According to r²SCAN, Hf<sub>2</sub>Al<sub>3</sub>La<sub>2</sub>NaO<sub>12</sub>(110) surface (I4<sub>1</sub>/acd) (remark: perhaps lowered by a distortion) has a surface formation energy of 2.48 J/m^2.
According to r2SCAN + spin-orbit coupling, In<sub>2</sub>ZnTe<sub>4</sub> (P-42m) (remark: The undoped crystal's own electrons and holes change the coefficient by 10 μV/K or more up to 10¹⁸ per cm³ at 900 K, and the second set's often at heavier doping and lower temperature too. Those values hang on the gap, and on giving electrons and holes the same relaxation time. r2SCAN usually makes a gap too narrow. HSE06 gives these bands a gap of 1.23 eV) has an intrinsic electrical conductivity divided by the relaxation time at 600 K of 0.00045 ×10¹⁸ per Ω m s and an intrinsic electrical conductivity divided by the relaxation time at 900 K of 0.020 ×10¹⁸ per Ω m s.
According to r2SCAN+rVV10, Bi<sub>2</sub>ZnBa<sub>2</sub> (Ibam) has an electron density-of-states effective mass of 0.89 mₑ, an effective density of states in the conduction band at room temperature of 2.1e+19 cm⁻³, an energy separation to the next conduction band of 0.23 eV, a hole effective mass m<sub>p</sub>* of 0.49 mₑ, a valence-band density-of-states effective mass of 0.83 mₑ and a N<sub>v</sub> at room temperature of 1.9e+19 cm⁻³.
At the r²SCAN level, HfSn(PO4)2 (C2/m) shows an atomic volume of 13.9 Å³ per atom.
According to r²SCAN, TiGeSi (C2/c) has a shear modulus G of 105 GPa, a modulus of elasticity in tension of 251 GPa, a Poisson ratio of 0.19, a density of 5.52 g/cm3, a bulk modulus under hydrostatic loading of 132 GPa and a universal anisotropy index A^U of 0.31.
According to r²SCAN, InIr<sub>2</sub>Sr<sub>2</sub>Si (P4mm) has an atomic volume of 24.3 Å³ per atom.
According to r2SCAN+rVV10, CoY<sub>6</sub>Te<sub>5</sub> (C2/m) has a maximum sphere-projected spin moment of 0.63 μ_B.
According to r2SCAN+rVV10, Sn on the Cu site (Sn<sub>Cu</sub>) in stannite ZnCu<sub>2</sub>SiTe<sub>4</sub> (1 in 8) has a calculated occupied-unoccupied gap of 0.000 eV.
At the r²SCAN level, V3AsN (Cmcm) (remark: metallic, and in good metals electrons carry most of the heat) shows a ratio of bulk modulus to shear modulus of 1.97, a compressional wave velocity of 6.34 km s⁻¹, a shear-wave speed c<sub>s</sub> of 3.49 km s⁻¹, an average sound speed v<sub>avg</sub> of 3.89 km s⁻¹, a Debye characteristic temperature of 504 K and a glass limit of κ<sub>lat</sub> of 1.4 W/mK. In the lab, it shows a Debye temperature of 364 K (polycrystal, calorimetric, T^3 term of low-temperature heat capacity).
According to HSE, CdPbTl<sub>4</sub>O<sub>8</sub> (R3m) has a calculated minimum direct band gap of 0.71 eV, a calculated band gap including spin-orbit coupling of 0.24 eV and a calculated spin-orbit-corrected direct band-gap energy of 0.69 eV.
According to r2SCAN+rVV10, PtCs<sub>5</sub>Sb<sub>2</sub> (R-3m) has a total magnetic moment per atom of 0.12 Bohr magnetons per atom.
At the r²SCAN level, Tm/GaSb(110) shows an energy per unit interface area of -2.38 J/m^2.
At the r²SCAN level, SnPdRhLa (P-3m1) shows a Fermi-level DOS including spin-orbit effects of 0.64 per eV per atom.
According to DFT-LDA, CuRhTe<sub>4</sub> (P2/m) (at 4 GPa) has a DOS near E<sub>F</sub> (about ±0.2 eV) of 0.436 states/eV per atom.
According to r²SCAN, AlFeCrW (F-43m) has an interband part of Im ε(ω) at a photon energy of 3 eV of 30 and an interband part of Im ε(ω) at a photon energy of 5 eV of 9.6.
According to r2SCAN + spin-orbit coupling, electrons in ST12 Ge (remark: The undoped crystal's own electrons and holes change the coefficient by 10 μV/K or more up to 10¹⁸ per cm³ at 900 K, and the second set's often at heavier doping and lower temperature too. Those values hang on the gap, and on giving electrons and holes the same relaxation time. r2SCAN usually makes a gap too narrow. HSE06 gives these bands a gap of 0.93 eV) has a peak relaxation-time-normalized power factor at room temperature of 38 ×10¹⁰ W/(m K² s), a peak relaxation-time-normalized power factor at 600 K of 95 ×10¹⁰ W/(m K² s) and a peak relaxation-time-normalized power factor at 900 K of 140 ×10¹⁰ W/(m K² s).
At the r2SCAN+rVV10 level, InTlNaCl<sub>6</sub> (P-31c) shows a Tl 6s electron count per atom (filled states) of 1.5, an occupied Tl 6s band center relative to the valence band maximum of -4.40 eV, a Tl 6p electron count per atom (filled states) of 1.0, an In 5s electron count per atom (filled states) of 0.8, an occupied In 5s band center relative to the valence band maximum of -7.34 eV and an In 5p electron count per atom (filled states) of 1.4.
According to r²SCAN, MgPb2S3 (Immm) has an atomic volume of 23.7 Å³ per atom.
At the HSE level, WY<sub>6</sub>O<sub>12</sub> (R-3) (+2.4% uniaxial strain along [0001]) shows an average lateral strain of -0.619 %.
According to r²SCAN, CoIr (I41/amd) has a compression modulus of 266 GPa.
According to r2SCAN+rVV10, V<sub>2</sub>BaO<sub>2</sub>F<sub>8</sub> (P-1) (at 600 K) has a wavenumber below which modes carry 50% of the heat in a polycrystal with 100 nm grains of 52 cm⁻¹ and a wavenumber below which modes carry 90% of the heat in a polycrystal with 100 nm grains of 643 cm⁻¹.
According to HSE, Os<sub>2</sub>YbP<sub>2</sub> (I4/mmm) has a calculated band gap E<sub>g</sub> of 0.00 eV.
At the r²SCAN level, SrLa4Pt4H (P212121) (no spin) shows a density of 9.73 g/cm3, an E<sub>coh</sub> of 5.28 eV per atom and an electronic density of states at the Fermi level N(E<sub>F</sub>) of 0.647 per eV per atom.
According to r²SCAN, AuPdSrBa (Amm2) has a position of the reflectivity dip of 530 nm and a reflectivity at the dip of 41 %.
At the r²SCAN level, RuNiMg<sub>2</sub>Sb<sub>2</sub> (Ibam) shows a ratio of absorption cross-section to particle volume for a small sphere suspended in water at wavelengths of 400 to 700 nm of 13 μm²/μm³ and a ratio of absorption cross-section to particle volume for a small sphere suspended in water at wavelengths of 700 to 1350 nm of 9.4 μm²/μm³.
At the r2SCAN+U level, CaNi<sub>2</sub>V<sub>2</sub>O<sub>18</sub>P<sub>4</sub> (Pmc2<sub>1</sub>) shows an energy above the convex hull of 46 meV atom⁻¹ and a density of 3.32 g/cm3.
According to r²SCAN, Pt<sub>3</sub>PdLa<sub>2</sub>Ge<sub>4</sub> (P-4m2) has a La 5d electron count per atom (filled states) of 2.1, a centre of gravity of the occupied La 5d states with respect to the Fermi energy of -2.78 eV, a La 4f electron count per atom (filled states) of 0.2, a centre of gravity of the occupied La 4f states with respect to the Fermi energy of -2.18 eV, a Pd 4d electron count per atom (filled states) of 9.2 and a centre of gravity of the occupied Pd 4d states with respect to the Fermi energy of -3.42 eV.
According to r2SCAN+rVV10, anti-K2NiF4-type Ca<sub>4</sub>Sb<sub>2</sub>O has a compression modulus of 55 GPa.
According to r²SCAN, Hf2Ru5GaSi2 (P4/mbm) has a Ga quadrupolar coupling magnitude of 14.7 MHz, a highest-frequency Ga NQR line of 7.35 MHz, a V<sub>zz</sub>(Si) of 0.85 ×10²¹ V/m² and an EFG asymmetry parameter η at the Si site of 0.42.
At the HSE06 + spin-orbit coupling level, the Al<sub>0.5625</sub>In<sub>0.4375</sub>P–In<sub>0.25</sub>Ga<sub>0.75</sub>As<sub>0.125</sub>P<sub>0.875</sub> heterointerface on GaAs(001) shows an E<sub>v</sub>(Al0.5625In0.4375P) - E<sub>v</sub>(In0.25Ga0.75As0.125P0.875) of -0.455 eV, a calculated energy gap of Al0.5625In0.4375P of 2.177 eV and a calculated energy gap of In<sub>0.25</sub>Ga<sub>0.75</sub>As<sub>0.125</sub>P<sub>0.875</sub> of 1.879 eV.
According to r2SCAN+U, CoBa<sub>3</sub>Sb<sub>2</sub>O<sub>9</sub> (P6<sub>3</sub>/mmc) has a Sb 5p electron count per atom (filled states) of 1.1, an occupied Sb 5p band center relative to the valence band maximum of -4.89 eV, an O 2p electron count per atom (filled states) of 5.2 and an occupied O 2p band center relative to the valence band maximum of -2.54 eV.
According to r²SCAN, ThCr2Si2-type Ni<sub>2</sub>BaAs<sub>2</sub>(101) surface (terminated by As over Ni) has a WF of 4.13 eV.